| Formula | Space group | Method | Remark | B/G ratio | Longitudinal sound velocity [km/s] | Shear sound velocity [km/s] | Debye-averaged speed of sound [km/s] | Characteristic Debye temperature Θ [K] | Lower limit of lattice thermal conductivity [W/m-K] | measured |
|---|---|---|---|---|---|---|---|---|---|---|
| SrAu6Ge | R-3m | DFT-r2SCAN | metallic, and in good metals electrons carry most of the heat | 8.91 | 2.89 | 0.90 | 1.03 | 109 | 0.33 | - |
| CaAs2O6 | P-31m, no. 162 | DFT-r2SCAN | - | 1.83 | 7.08 | 3.98 | 4.43 | 584 | 1.6 | - |
| Ni2NbSn | Fm-3m, no. 225 | DFT-r2SCAN | metallic, and in good metals electrons carry most of the heat | 4.05 | 5.17 | 2.23 | 2.52 | 307 | 0.90 | Debye temperature 206 K (calorimetric, low-temperature specific heat) |
| Sr3AgAu3 | C2/m, no. 12 | DFT-r2SCAN | metallic, and in good metals electrons carry most of the heat | 2.54 | 2.93 | 1.49 | 1.67 | 164 | 0.36 | - |
| Ba2Lu2O5 | Ima2, no. 46 | DFT-r2SCAN | - | 2.07 | 4.70 | 2.55 | 2.84 | 324 | 0.80 | - |
| Sr2Pt2In | C2/c, no. 15 | DFT-r2SCAN | metallic, and in good metals electrons carry most of the heat | 2.30 | 3.45 | 1.81 | 2.02 | 206 | 0.46 | - |
| La6BiSb2Se3 | C2/m, no. 12 | r²SCAN+rVV10 | metallic, and in good metals electrons carry most of the heat | 1.81 | 4.10 | 2.31 | 2.57 | 242 | 0.48 | - |
| SrLaMnSbO6 | Pc, no. 7 | r²SCAN+U | - | 2.22 | 6.04 | 3.20 | 3.58 | 450 | 1.2 | - |
| Ba5PtAu2O | Cmc2_1, no. 36 | DFT-r2SCAN | metallic, and in good metals electrons carry most of the heat | 2.41 | 2.30 | 1.19 | 1.33 | 121 | 0.24 | - |
| CaBi3Ru4O14 | C2, no. 5 | DFT-r2SCAN | metallic, and in good metals electrons carry most of the heat | 1.70 | 5.81 | 3.34 | 3.71 | 477 | 1.3 | - |
| Ga2VBr8 | C2/m | r²SCAN+U+rVV10 | - | 1.93 | 2.20 | 1.22 | 1.35 | 129 | 0.27 | - |
| Co7(HPO4)4(PO4)2 | P-1, no. 2 | r²SCAN+U | - | 2.25 | 6.86 | 3.62 | 4.05 | 554 | 1.7 | - |